Computed values

PbAc2I2 in R-3m was studied in rev-vdW-DF2, where its density equals 6.92 g/cm³.
Within GGA-PBEsol, CsSnBrI2 perovskite in P4/mmm (+0.75% biaxial strain in the (001) plane) is found to have a calculated smallest direct gap of 0.160 eV. Measurements on CsSnBrI2 (alloy, Pm-3m) find a band gap of 1.41 eV (film, 295 K, diffuse reflectance).
Within r²SCAN, FeAs2 in Pnnm (-1.5% uniaxial strain along [100]) is found to have a calculated band gap of 0.5 eV. In the lab, unstrained FeAs2 (Pnnm) shows a band gap of 0.22 eV.
Within GGA-PBE, Mg2PtCd in Fm-3m (wavelength: 633, thickness: 10) is found to have a least plasma energy over polarisations of 7.52 eV, a reflectance at 633 nm of 81 %, a plasmonic quality −ε1/ε2 at 633 nm of 1.52, a lightness L* of 92, a redness a* of -2 and a yellowness b* of 7.
Within r²SCAN, K2Cu(CO3)2 in C2/m is found to have a net magnetic moment of 0.1 μB per atom.
Within r²SCAN, Sr3SnS4 in Fmm2 is found to have a volume of 27 Å³ per atom.
cubic perovskite CsGeBr3 was studied in r²SCAN+rVV10, where its density equals 4.46 g/cm³, its energy above competing phases equals 10 meV/atom and its cohesive energy equals 3.09 eV/atom.
Within vdW-DF-C09, ZrTi3O8 in Cm (+3% biaxial strain in the (010) plane) is found to have a mean electron effective mass of 0.79 electron masses.
orthorhombic ZnGeN2 (+1.5% biaxial strain in the (001) plane) was studied in HSE06@PBE, where its calculated smallest direct gap equals 3.041 eV. Experimentally, unstrained ZnGeN2 (Pna21) has a band gap of 3.4 eV (photoluminescence).
CoFeO2(OH)2 in Pm was studied in r²SCAN+U, where its net magnetic moment equals 0.0 μB per atom.
Within r²SCAN, Li2FeMoO6 in R3 is found to have a calculated least direct gap of 0.88 eV.
Within GGA-PBEsol, cubic BaSnO3 (at 5 GPa) is found to have a Poisson's ratio (Hill average) of 0.250, a longitudinal speed of sound in a polycrystal of 6.550 km/s, a transverse speed of sound in a polycrystal of 3.783 km/s and an elastic Debye temperature of 523.2 K. Experiment gives BaSnO3 (Pm-3m) at ambient pressure a Poisson's ratio of 0.22 (ceramic, 298 K, 95% dense, derived from measured E and G), a longitudinal speed of sound of 6.373 km/s (polycrystal, 95% dense, ultrasonic pulse-echo) and a Debye temperature of 522 K (ceramic, from elastic constants, 95% dense, ultrasonic pulse-echo). Experiment gives BaSnO3 (cubic, Pm-3m) at ambient pressure a transverse speed of sound of 3814 m/s (ceramic, about 95% dense, ultrasonic pulse-echo).
Ce2GeO2 in I4/mmm was studied in r²SCAN, where its volume equals 19 Å³ per atom.
Within PBE0@PBE, LiAgCl2 in P4/mmm is found to have a calculated smallest direct gap of 5.633 eV.
BaMg2NiH8 in P-3m1 was studied in GGA-PBEsol, where its formation energy equals -0.3 eV per atom.
Within r²SCAN, LiV2Cl6 in P-31c is found to have a density of 2.99 g/cm³, a cohesive energy of 3.80 eV/atom and a states at Fermi level of 0.29 per eV per atom.
Cs2MoAs2 in R-3 was studied in r²SCAN, where its net magnetic moment equals 0.0 μB per atom.
Within r²SCAN+rVV10, LiHSO4 in P1 is found to have a calculated band gap of 6.5 eV.
Ni2Zn2SbAs in P4mm was studied in GGA-PBEsol, where its lowest optical phonon at the zone centre (negative if imaginary) equals 89.52 cm⁻¹.
BaN2 in I4/mmm was studied in r²SCAN+D3, where its width of the clear window above the lowest plasmon equals 0.40 eV, its width of the hyperbolic range of photon energy equals 0.25 eV, its chroma C* equals 34, its lightness L* equals 95, its redness a* equals -11 and its yellowness b* equals 33.
Within VASP (PBE+U), Be–As in 25 nm of Ga26In10N36 is found to have a log10 of the internal quantum efficiency at 10 A/cm² of 1.95 %.
A 2D slab of 3R-MoTe2 in R3m (3 layers) was studied in rev-vdW-DF2, where its mean distance to the nearest neighbour equals 2.730 Å, its height between the outermost atoms equals 17.71 Å and its mean spacing of the layers equals 7.045 Å.
Ca2Nb2O7 in Cc was studied in r²SCAN, where its density equals 4.39 g/cm³ and its cohesive energy equals 6.52 eV/atom. Experiment gives Ca2Nb2O7 (phase not stated) a density of 4.496 g/cm³ (from XRD lattice parameters).
Within GLLB-SC, matlockite PbFCl is found to have a hole mass (harmonic mean over directions) of 1.058 m_e.
Ba2ZnWO6 in Fm-3m was studied in HSE, where its calculated band gap equals 4.6 eV.
Within r²SCAN+rVV10, Cs2MoO2F4 in I4/mmm is found to have a formation energy of -2.7 eV per atom.
Ce2N2S in P-3m1 was studied in r²SCAN, where its density equals 6.35 g/cm³, its energy above competing phases equals -159 meV/atom and its cohesive energy equals 6.06 eV/atom.
chalcopyrite CuInSe2 was studied in GGA-PBEsol, where its bulk modulus equals 63 GPa. Experiment gives it a bulk modulus of 62 GPa (chalcopyrite).
BiZr3F15 in R3m was studied in r²SCAN, where its static dielectric constant equals 15.
Within GGA-PBE, MnCo6ZnH2 in Fm-3m is found to have a net magnetic moment of 0.3 μB per atom.
Within r²SCAN, YBiSb2O8 in C2 is found to have a static dielectric constant of 18.
antifluorite Li2S in Fm-3m was studied in LDA+SOC, where its mean electron effective mass equals 0.38 electron masses.